Calculated properties

orthorhombic Mg₄N₂Se [Cmcm] by DFT (PBEsol) -> average volume per atom 14.0 Å^3/atom
stannite Cu₂CdSnTe₄, -1.6% uniaxial strain along [001] by MACE-MPA-0 (machine-learned potential) -> average volume per atom 31.1 Å^3/atom
rhombohedral V₃Fe₄Zn [R3̄m] by DFT (r2SCAN) -> average volume per atom 12.6 Å^3/atom
rhombohedral Y₂ScO₃(OH)Se [R3̄m] by r2SCAN+rVV10 -> average volume per atom 13.8 Å^3/atom
TaNbO5 [Cc] by DFT (r2SCAN) -> average volume per atom 12.0 Å^3/atom
cubic CaNi₄Zn [F4̄3m] by DFT (r2SCAN) -> average volume per atom 13.4 Å^3/atom
orthorhombic ordered InAs₀.₄Sb₀.₆ [Imm2] by DFT (LDA) -> average volume per atom 31.4 Å^3/atom
monoclinic EuCl₃·6H₂O [P2/c] by r2SCAN+rVV10 -> average volume per atom 11.0 Å^3/atom; vs experiment: volume = 11.33 Å³/atom (293 K, diffraction)
Al2Ge3O9 [C2/c] by hybrid DFT (HSE06) -> average volume per atom 9.0 Å^3/atom
orthorhombic LuTaO₄ [Cmc2₁], +2% uniaxial strain along [001] by DFT (PBEsol) -> average volume per atom 13.2 Å^3/atom; vs experiment: unstrained LuTaO4 (P2/c): volume = 11.92 Å³/atom (diffraction)
tetragonal SiH₈ [I4̄m2] by HSE06+D3 -> average volume per atom 11.9 Å^3/atom
tetragonal ordered Rb₀.₅K₀.₅HCl₂ [I422] by PET-OMat-S+D3(BJ) (machine-learned potential) -> average volume per atom 24.8 Å^3/atom
cubic PtCu [Pm3̄m] by PET-OMat-S (machine-learned potential) -> average volume per atom 13.7 Å^3/atom
TiNi2In [Fm-3m] by TM -> average volume per atom 13.8 Å^3/atom
tetragonal ordered K₀.₅Li₀.₅F [P4/nmm] by DFT (r2SCAN) -> average volume per atom 13.1 Å^3/atom
tetragonal TiRu [P4/mmm] by SOGGA -> average volume per atom 14.0 Å^3/atom; vs experiment: TiRu (Pm-3m): volume = 14.42 Å³/atom (diffraction)
triclinic C₁₆H₁₂Cl₃NO₄ [P1] by r2SCAN+rVV10 -> average volume per atom 11.1 Å^3/atom
CuAl2O4 [Fd-3m], at 9 GPa by DFT (r2SCAN) -> average volume per atom 9.0 Å^3/atom; vs experiment: CuAl2O4 (Fd-3m) at ambient pressure: volume = 9.33 Å³/atom (diffraction)
Pb3Hg2Se3Te2 [Cm] by DFT (r2SCAN) -> average volume per atom 30.9 Å^3/atom
triclinic LiSiSe₂ [P1̄] by DFT (r2SCAN) -> average volume per atom 22.9 Å^3/atom
gray Se, +2% uniaxial strain along [0001] by DFT (LDA) (remark: doubtful: it relaxed to a cell whose proportions differ from the given one's by over 8%) -> average volume per atom 23.0 Å^3/atom; vs experiment: unstrained Se (P3221): volume = 27.10 Å³/atom (diffraction)
La10Se19 [P42/n] by r2SCAN+rVV10 -> average volume per atom 26.4 Å^3/atom
LaOBr [P4/nmm] by DFT (PBE) (remark: it relaxed far from the starting structure) -> average volume per atom 24.7 Å^3/atom; vs experiment: volume = 21.31 Å³/atom (diffraction)
hexagonal SrZn₅ [P6/mmm] by DFT (r2SCAN) -> average volume per atom 18.2 Å^3/atom; vs experiment: SrZn5 (Pnma): volume = 19.59 Å³/atom (diffraction)